Simulation summary

At the r2SCAN meta-GGA level, RhTi₇ (space group Immm) shows an average DOS within approximately ±0.2 eV of the Fermi level of 1.226 states/eV per atom.
At the r2SCAN meta-GGA level, Cu₂La₃Sn₂ (space group Immm) shows an occupation n_5s per Sn atom of 1.4, an occupied Sn 5s band center relative to the Fermi level of -7.23 eV, an occupation n_5p per Sn atom of 3.1 and an occupied Sn 5p band center relative to the Fermi level of -1.74 eV.
According to r2SCAN+rVV10, F₆SbTe₂ (space group P1̄) has a V/N of 18.9 Å^3/atom. Measurements on it find a volume of 19.62 Å³/atom (diffraction).
At the r2SCAN meta-GGA level, B₂PbS₂Se₂ (space group C2) shows an average high-frequency dielectric constant of 7.792 and a polarization-averaged long-wavelength refractive index of 2.791.
At the DD-r2SCANH level, a silicon dopant on a germanium site in thortveitite-type Ge₂O₇Sc₂ (1 in 6) shows a calculated largest Eg near the Fermi energy of 7.901 eV and a calculated E_gap (HOMO-LUMO) of 7.901 eV.
At the HSE06 hybrid DFT level, MoTe₈W₃ (space group P6₃/mmc) shows a V/N of 27.1 Å^3/atom.
At the r2SCAN meta-GGA level, AlGaPd₆ (space group Cmmm) shows a 11 component of the elastic stiffness tensor in Voigt notation of 223 GPa, a 12 component of the elastic stiffness tensor in Voigt notation of 146 GPa, a 13 component of the elastic stiffness tensor in Voigt notation of 143 GPa, a 22 component of the elastic stiffness tensor in Voigt notation of 222 GPa, a 23 component of the elastic stiffness tensor in Voigt notation of 137 GPa and a 33 component of the elastic stiffness tensor in Voigt notation of 247 GPa.
At the r2SCAN meta-GGA level, YbRu2O4 (space group P2/m) (remark: doubtful: the cells may differ in a second way, such as a distortion that only some of them made, so their differences needn't come from the stated change) shows a unit-cell parameter a of 5.765 Å and a unit-cell edge length b of 3.344 Å.